Computed values

Compound  Symmetry  Case  Theory  Remark  Result  observed
tetragonal Fe1 Ni1 Te2  P$\bar{4}$m2  -  r2SCAN+rVV10  -  crystallographic density D$_x$ 6.81 g cm⁻³  -
Ba3CaO4  Amm2  holes  HSE06 with spin–orbit coupling  -  Seebeck coefficient at 900 K and a carrier concentration of 1e+18 cm⁻³ 805 uV/K; Seebeck coefficient at 900 K and a carrier concentration of 1e+19 cm⁻³ 607 uV/K; Seebeck coefficient at 900 K and a carrier concentration of 1e+20 cm⁻³ 410 uV/K; Seebeck coefficient at 900 K and a carrier concentration of 1e+21 cm⁻³ 221 uV/K  -
L10 NiFe  P4/mmm  +1% (110) biaxial strain  hybrid DFT (HSE06)  doubtful: it relaxed to a cell whose proportions differ from the given one's by over 8%  lowest zone-centre optic mode frequency (negative when imaginary) 207.7 1/cm  -
tetragonal ordered Cd$_{0.8}$Hg$_{0.2}$Te  I$\bar{4}$  -  PET-OMAD-S (machine-learned potential)  -  lowest zone-centre optic mode frequency (negative when imaginary) 30.01 1/cm; lattice thermal conductivity (κ$_{xx}$ + κ$_{yy}$ + κ$_{zz}$)/3 at room temperature 1.971 W/(m K); phonon thermal conductivity perpendicular to the c-axis at room temperature 2.012 W/(m K); c-axis phonon thermal conductivity κ$_{ph}$ at room temperature 1.891 W/(m K); directionally averaged lattice thermal conductivity at room temperature without isotope scattering 1.981 W/(m K)  -
trigonal Fe1 Ir1 Mg1 O6  P$\bar{3}$1c  T/K = 300  r2SCAN+U  -  wavenumber below which modes carry 50% of the heat in a polycrystal with 100 nm grains 82 1/cm; wavenumber below which modes carry 90% of the heat in a polycrystal with 100 nm grains 255 1/cm  -
amorphous La$_2$Hf$_2$O$_7$  -  substitutional F on the O site (FO), site-averaged  hybrid DFT (HSE06)  this method failed its lab check; a learned potential made the glass; the carrier often lies away from the defect  donor level (+1/0) above E$_v$ 4.67 eV; donor ionization energy (+1/0) 0.66 eV; acceptor ionization energy (0/-1) 4.54 eV; acceptor level (0/-1) below E$_c$ 0.79 eV; transition level (+1/-1) above E$_v$ 4.61 eV; transition level (+1/-1) below E$_c$ 0.72 eV  -
tetragonal Al1 Na1 Se2  I4/mcm  holes  r2SCAN with spin–orbit coupling  -  Seebeck coefficient at room temperature and a carrier concentration of 1e+18 cm⁻³ 580 uV/K; Seebeck coefficient at room temperature and a carrier concentration of 1e+19 cm⁻³ 386 uV/K; Seebeck coefficient at room temperature and a carrier concentration of 1e+20 cm⁻³ 216 uV/K; Seebeck coefficient at room temperature and a carrier concentration of 1e+21 cm⁻³ 78 uV/K  -
rhombohedral Ce2 O6 Pd1 Zn1  R$\bar{3}$  -  DFT (PBEsol)  -  lowest zone-centre optic mode frequency (negative when imaginary) -44.14 1/cm  -
CaPd2Si2  I4/mmm  -  DFT (r2SCAN)  -  frequency of the softest optical mode at the Brillouin-zone center 111 1/cm; maximum zone-center phonon frequency without the nonanalytic correction 383 1/cm  -
orthorhombic VIr  -  -  r2SCAN-L  -  volume 13.8 A^3/atom  volume 13.67 Å³/atom (diffraction)
triclinic Pt2 S6 Se1 Te1 V2  P1  spin-unpolarized  DFT (r2SCAN)  doubtful: it includes the strain energy of another functional's geometry  energy relative to the ferromagnetically initialized configuration 286.9 meV per V atom  -
monoclinic Hf1 N4 Y3  C2/m  (101) slab  DFT (r2SCAN)  -  surface energy γ 1.26 J/m^2  -